DFT results

trigonal CoO₆TeY in #163 (calculated at 600 K) was studied in r2SCAN+U, where its upper cut-off frequency enclosing 50% of the integrated spectral thermal conductivity κ(ω) for 100 nm grains equals 99 1/cm and its upper cut-off frequency enclosing 90% of the integrated spectral thermal conductivity κ(ω) for 100 nm grains equals 262 1/cm.
rhombohedral In₃O₈Rb₃Ru in #166 was studied in DFT-r2SCAN, where its energy separation to the next valence band of the same spin equals 0.57 eV.
Ti2WPt in P4/mmm was studied in DFT-r2SCAN, where its NN Ti–W separation equals 2.71 Å and its NN Ti–Pt separation equals 2.75 Å.
orthorhombic Bi₇Ni₄O₂₄P in #25 was studied in r2SCAN+U, where its volume equals 12.1 Å^3/atom.
orthorhombic DyZn₃ in #62 was studied in DFT-r2SCAN, where its N(E_F) equals 0.42 per eV per atom.
orthorhombic AuCsP in #64 was studied in r2SCAN+rVV10, where its density-of-states mass of conduction electrons equals 1.4 m_0, its electron effective density of states (Nc) at 300 K equals 4.3e+19 per cm³, its spacing of the two lowest CBs equals 0.20 eV, its hole effective mass m_p* equals 0.78 m_0, its m*_DOS,h equals 4.1 m_0 and its valence band effective density of states N_v at 300 K equals 2.1e+20 per cm³.
amorphous Zr78Si22 was studied in DFT-r2SCAN (remark: a learned potential made the glass; this method failed its lab check), where its total thermal conductivity at 600 K equals 8.93 W/m·K.
Within DFT-HSE06, Ti3CN2 in P21/m is found to have a density of states N(E) averaged over approximately E_F ± 0.4 eV of 0.281 states/eV per atom.
tetragonal yttrium vanadate in #141 (temperature: 300) was studied in r2SCAN+U, where its largest eigenvalue of κ_lat (r2SCAN+U, phonon BTE, T = 300 K) equals 11.54 W/m·K, its average lattice thermal conductivity of the isotopically pure crystal at 300 K (BTE, r2SCAN+U) equals 9.33 W/m·K, its four-phonon contribution to the total scattering rate of heat-carrying phonons at 300 K (BTE, r2SCAN+U) equals 7.0 %, its thermal-conductivity-weighted median phonon mean free path Λ_50 at 300 K (Boltzmann transport, r2SCAN with Hubbard U) equals 24.5 nm, its a-axis lattice thermal conductivity κ_lat at 300 K (r2SCAN+U, phonon BTE) equals 8.20 W/m·K and its b-axis κ_L at 300 K from the phonon BTE with r2SCAN+U equals 8.20 W/m·K. Experiment gives YVO4 (I41/amd) a thermal conductivity of 8.9 W/(m K) (in the basal plane, 295 K, quasi-one-dimensional flash method).
Within r2SCAN+rVV10, the MgCl₂(0001)/ZnSe(110) interface is found to have a separation work of 0.15 J m⁻², a shortest interfacial contact distance of 3.42 Å and an interface dipole of -0.06 eV.
Within r2SCAN+rVV10, c-boron monophosphide (temperature: 300) is found to have a c-axis phonon thermal conductivity κ_ph at T = 300 K (Boltzmann transport equation, r²SCAN meta-GGA) of 481.61 W/m·K. As measured, it has a thermal conductivity of 540 W/(m K).
Within DFT-r2SCAN, rhombohedral Fe₈Ga in #148 is found to have a width of the hyperbolic energy window of 0.00 eV, a metric chroma (C*) of 6, a L* colour parameter of 78.6, an a* of -1, a b* value of 6 and a minimum principal-axis plasma energy ħω_p,min of 5.56 eV.
Within DFT-r2SCAN, cubic Mg₃Sr in #225 is found to have a N(E_F) of 0.54 per eV per atom.
Pt5TlSi in P4/mmm was studied in DFT-r2SCAN, where its vib. free energy (50 K) equals 24 meV per atom, its vib. free energy (100 K) equals 18 meV per atom, its vib. free energy (200 K) equals -9 meV per atom, its vib. free energy (298 K) equals -46 meV per atom, its vib. free energy (600 K) equals -204 meV per atom and its vib. free energy (1000 K) equals -473 meV per atom.
Within DFT-r2SCAN, tetragonal FeMoV₄ in #123 is found to have a plasma energy ħω_p of 4.53 eV, a Fermi velocity v_F (rms) of 4.20 ×10⁵ m/s, a figure of merit ρ_0λ of 10.8 ×10⁻¹⁶ Ω m², a smallest intraband plasma frequency of 2.81 eV, a max. plasma freq. of 5.18 eV and a ρ_0λ along the best axis of 8.34 ×10⁻¹⁶ Ω m².
Within r2SCANh, PdNiF6 in R-3 (+1.5% shear strain between [0001] and [11-20]) is found to have a calculated band-gap energy of 2.92 eV.
Within DFT-r2SCAN, triclinic MoPt₄Rh₄ in #1 is found to have a NN Mo–Rh separation of 2.65 Å and a NN Rh–Pt separation of 2.67 Å.
Within DFT-r2SCAN, Mg6ZrO8 in Fm-3m is found to have an energy above the convex hull of 139 meV per atom, an E_coh of 5.57 eV atom⁻¹ and a ρ of 3.84 g/cm³.
Within DFT-r2SCAN, orthorhombic AlGaO₃ in #33 is found to have a Pugh's ductility index (B/G) of 2.14, a longitudinal wave velocity of 8.23 km s⁻¹, a transverse speed of sound of 4.42 km s⁻¹, an average sound velocity of 4.93 km s⁻¹, a Debye temperature of 692 K and a κ_min of 2.1 W/m·K.
Within DFT-r2SCAN, Cs2Hg3Sn2 in I213 is found to have a formation energy from the elements of -0.25 eV atom⁻¹.
Within r2SCAN+rVV10, tetragonal Ag₄AuTe₅ in #87 is found to have a luminous transmittance T_lum for a 10 nm thin film of 71 %, a hyperbolic bandwidth of 0.00 eV and an interband ε_2 averaged over 800–2500 nm of 38.
Pb3Te2Br2 in C2/m (-1.5% biaxial strain in the (001) plane) was studied in DFT-r2SCAN, where its photon energy at which the absorption coefficient reaches 10 μm⁻¹ equals 2.058 eV, its optical reflectivity at a wavelength of 589 nm equals 39.75 %, its refractive index n (λ = 589 nm) equals 4.338, its optical extinction coefficient at a wavelength of 589 nm equals 0.550, its refractive index n (λ = 193 nm) equals 0.915 and its optical extinction coefficient at a wavelength of 193 nm equals 1.242.
rhombohedral AuBi₈Pt₃ in #148 was studied in r2SCAN+rVV10, where its unscreened intraband plasma energy equals 3.80 eV, its lowest volume plasmon energy E_p equals 14.19 eV, its negative of the ratio of the real to the imaginary part of the permittivity at 633 nm equals 0.10, its opaque-surface solar absorptance α_sol equals 35 %, its luminous transmittance T_lum for a 10 nm thin film equals 13 % and its hyperbolic bandwidth equals 0.00 eV.
Within r2SCAN+rVV10, a HfS₂/PtS₂ van der Waals heterostructure is found to have an adhesion energy of 14.4 meV/Å^2, a d_interlayer of 3.30 Å and an interface dipole of 0.0143 eV.